First-principles data

first-order quasi-harmonic phonons in HSE06 (with r2SCAN's k-mesh correction) predicts that wolframite-type ScNbO4 [P2/c] has a mean linear thermal expansion at 300 K by HSE06 of 4.5 10⁻⁶/K, a mean linear thermal expansion from 300 to 1000 K by HSE06 of 5.8 10⁻⁶/K, a mean Grüneisen parameter at 300 K by HSE06 of 0.92, a thermal pressure coefficient at 300 K by HSE06 of 2.45 MPa/K, a Reuss bulk modulus at 300 K by HSE06 of 180.4 GPa and a heat capacity at constant pressure at 300 K by HSE06 of 112.2 J/(mol K).
As measured, Mg2GeO4 (phase not stated) has a bulk modulus of 179 GPa. first-order quasi-harmonic phonons in HSE06 (with r2SCAN's k-mesh correction) gives Mg₂GeO₄ [I4̄2d, tetragonal] a mean linear thermal expansion at 300 K by HSE06 of 2.0 10⁻⁶/K, a mean linear thermal expansion from 300 to 1000 K by HSE06 of 3.7 10⁻⁶/K, a mean Grüneisen parameter at 300 K by HSE06 of 0.27, a thermal pressure coefficient at 300 K by HSE06 of 0.65 MPa/K, a Reuss bulk modulus at 300 K by HSE06 of 107.9 GPa and a heat capacity at constant pressure at 300 K by HSE06 of 124.6 J/(mol K).
When Sc2Si2O7 (C2/m) is measured, the linear thermal expansion coefficient is 5.4 10⁻⁶/K (polycrystal, 295 to 1523 K, dilatometry up to 1250 °C). first-order quasi-harmonic phonons in HSE06 (with r2SCAN's k-mesh correction) gives Sc₂Si₂O₇ [P2₁/c, monoclinic] a mean linear thermal expansion at 300 K by HSE06 of 3.6 10⁻⁶/K, a mean linear thermal expansion from 300 to 1000 K by HSE06 of 5.0 10⁻⁶/K, a mean Grüneisen parameter at 300 K by HSE06 of 0.71, a thermal pressure coefficient at 300 K by HSE06 of 1.69 MPa/K, a Reuss bulk modulus at 300 K by HSE06 of 154.6 GPa and a heat capacity at constant pressure at 300 K by HSE06 of 183 J/(mol K).
Experiment gives InVO4 (Cmcm) a bulk modulus of 69 GPa (CrVO4-type). first-order quasi-harmonic phonons in HSE06 (with r2SCAN's k-mesh correction) predicts that indium vanadium oxide (InVO₄) [Cmcm, orthorhombic] has a mean linear thermal expansion at 300 K by HSE06 of 5.0 10⁻⁶/K, a mean linear thermal expansion from 300 to 1000 K by HSE06 of 6.3 10⁻⁶/K, a mean Grüneisen parameter at 300 K by HSE06 of 0.57, a thermal pressure coefficient at 300 K by HSE06 of 1.27 MPa/K, a Reuss bulk modulus at 300 K by HSE06 of 83.3 GPa and a heat capacity at constant pressure at 300 K by HSE06 of 109.8 J/(mol K).